Computed values

With r²SCAN, we obtain for Pb3Ta4O13 in R3m a density of 8.70 g/cm³ and a cohesive energy of 6.50 eV/atom.

Measurements on VFeO4 (P-1) find an ordered moment of 4.51 μB (for Fe, the largest of three sites, along the ellipse's major axis, at 2 K, by neutron diffraction). With r2SCAN+U, we obtain for VFeO4 in P-43m, #215 a largest atomic moment of 3.81 μB, a magnetisation of 0.00 T and a lead of parallel spins over the best other order of -19.2 meV per magnetic atom.

When TiSi2 (Fddd) is measured, the volume is 14.14 Å³/atom (diffraction). Calculations on C49-TiSi2 with vdW-DF-cx yield a volume of 14.2 Å³/atom.

Experiment gives Fe2CoO4 (Fd-3m) a formation enthalpy of -1089 kJ/mol (298 K). Calculations on Fe2CoO4 in P4122, #91 with HSE yield a formation energy of -1.72 eV/atom.